r²SCAN predicts that hexagonal diamond silicon has a bandgap at 300 K computed with the r²SCAN functional of 0.52 eV. Experimentally, it has a band gap of 1.2 eV (4-layer polytype, optical transmission).